## WSiC₂ (P3m1)
PBEsol results
density of states within about 0.2 eV of the Fermi level: 0.266 states/eV per atom
mean Fermi velocity: 4.672 10⁵ m/s
shear modulus (Hill average): 110.8 GPa
Young's modulus (Hill average): 287.1 GPa
elastic constant C11: 412.1 GPa
elastic constant C12: 137.1 GPa

## Bi2Sb2SeTe5 (Cm)
PBE+D3(BJ) results
lattice constant a: 20.02 Å
lattice constant b: 4.283 Å
lattice constant c: 7.437 Å
density: 7.232 g/cm³
mean distance to the nearest neighbour: 2.989 Å
β of the conventional cell: 96.89 °

## Ti₃As₂S₆ (R3̄m)
r²SCAN+rVV10 results
density: 3.65 g/cm³
energy above competing phases: 6 meV/atom
cohesive energy: 4.81 eV/atom
states at Fermi level: 0.14 per eV per atom

## Sn₂SSe₃ (Pm), isolated sheet, 3 layers
PET-MAD-S 1.6+D3(BJ) (machine-learned potential) results
cleavage energy: 0.31 J/m2

## V3S8 (P-3m1)
r2SCAN results
remark: the magnetic order is undecided
magnetic moment: 0.09 μB/atom

## cesium lithium cobalt bromide (Cs₂LiCoBr₆) (P3̄m1)
r²SCAN+rVV10 results
highest vibration at Γ, without the longitudinal shift: 327 cm⁻¹
frequency of the strongest infrared line: 327 cm⁻¹
share of the strongest infrared line in the strength of all: 29 %
strength of the strongest infrared line: 280 km/mol per formula unit
strength per volume of all the infrared lines: 3.26 km/mol per Å³

## Si₂GeSn (P3m1)
PET-MAD-S 1.6 (machine-learned potential) results
formation energy: 0.12 eV/atom

## tetrarooseveltite (BiAsO₄)
r²SCAN, of the electrons alone, at long wavelengths results
refractive index: 2.230
birefringence: 0.037
measured: refractive index = 2.2 (β, at 589 nm, only one index listed)

## wurtzite GaN, -0.75% biaxial strain in the (0001) plane
LDA results
energy relative to the unstrained cell: 1.750 meV/atom
mean in-plane stress, positive in tension: -3.381 GPa

## SrIBr (Pnma)
r²SCAN+rVV10 results
density: 4.31 g/cm³
energy above competing phases: 45 meV/atom
cohesive energy: 3.79 eV/atom

## GaAl2P2As (P3m1), on the lattice of InAl2P2As
HSE06 results
calculated smallest direct gap: 2.086 eV

## potassium nickel fluoride (K₂NiF₆) (Fm3̄m)
HSE06 results
calculated band gap: 4.19 eV

## fcc Ag
PBEsol results
electron-phonon coupling constant λ: 0.122
electrons' mean free path at 300 K: 52.59 nm
measured: electron–phonon coupling constant = 0.11 (tunnelling)

## 2H-AgGaO₂
LDA results
calculated band gap: 0.69 eV
measured: AgGaO2 (3-layer polytype, R-3m): band gap = 2.5 eV (powder, diffuse reflectance)

## potassium palladium sulfide (K₂Pd₃S₄) (Fddd)
PBE results
magnetic moment: 0.00 μB/atom

## intermetallic Rb₄Ga₄Sn₁₉ (P4̄3n)
r²SCAN+rVV10 results
magnetic moment: 0.00 μB/atom

## SrHCl (P4/nmm)
the Bethe-Salpeter equation (on r²SCAN's bands) results
binding energy of the lowest singlet exciton by the Bethe-Salpeter equation: 0.535 eV
height of the first bright exciton above the lowest singlet: 0.000 meV
total oscillator strength of the first bright exciton: 0.82 per nm³
best-polarised oscillator strength of the first bright exciton: 2.5 per nm³
height of the lowest singlet exciton above the lowest triplet: 403.6 meV

## KBeP (P4/nmm)
r²SCAN+rVV10 results
volume: 19.2 Å³/atom

## sodium mercury oxide (Na₂HgO₂) (I4/mmm), at 5 GPa
HSE06@PBE results
calculated smallest direct gap: 2.987 eV

## lanthanum ruthenium phosphide (LaRu₂P₂) (I4/mmm)
r2SCAN results
volume: 17.8 Å³/atom

## Rb (Im3̄m)
PBEsol results
resistivity at 300 K: 13.7 μΩ cm
measured: resistivity = 12.5 μΩ cm (bcc, 293.15 K)

## strontium calcium copper oxide (SrCaCu₂O₄) (P4/mmm), -2% biaxial strain in the (110) plane
PBEsol results
strain normal to the (110) plane: 0.974 %

## sodium lithium lanthanum bromide (Na₃LiLaBr₅) (R3m)
HSEsol results
calculated band gap: 0.00 eV

## cesium platinum carbide (Cs₂PtC₂) (P3̄m1)
PBEsol results
lattice constant a: 5.599 Å
lattice constant c: 5.198 Å
density: 5.707 g/cm³
mean distance to the nearest neighbour: 2.214 Å
measured: a = 5.63, c = 5.229 Å (diffraction)

## AlBN2 (P3m1), +2.4% biaxial strain in the (10-10) plane
AM05 results
volume: 8.5 Å³/atom

## cadmium selenide (CdSe) (Fm3̄m)
HSE06+D3 results
calculated least direct gap: 2.12 eV
density: 7.26 g/cm³
measured: CdSe (hexagonal, P63mc): band gap = 1.74 eV, density = 5684 kg/m³ (single crystal, 298 K)

## intermetallic LuMnAl (P4₁22), double counting: fixed, kelvin: 600
PBEsol+DMFT at 600 K with a fixed double counting results
magnetic ions' share of the states at the poorer edge of the gap by DMFT, taken as 0 if there is no gap or a wide band sets it: 0.0 %

## KCuHf(CN₂)₃ (P6₃)
r²SCAN, on the structure from r²SCANh results
electronic permittivity in r2SCAN: 4.63

## InAl₂P₂As (I4̄m2)
GFN1-xTB (tight binding) results
bulk modulus: 69 GPa

## PaO₂Cl (Cmcm), no spin
r²SCAN+rVV10 results
formation energy: -3.41 eV/atom

## intermetallic Ti₂NbMoAl₁₂ (Pmmm), neutral Al-on-Ti antisite defect, 32-atom cell, from the pure elements
PBEsol results
formation energy: 2.85 eV

## Sb dissolved in Cu at 300°C under +1.5 GPa
LDA results
remark: positive pressure is hydrostatic tension
solute's relaxation volume: 11.0 Å³
attempt frequency: 3.57 THz
activation energy of the solute's diffusion: 1.59 eV
log10 of the solute's D in cm²/s: -16.03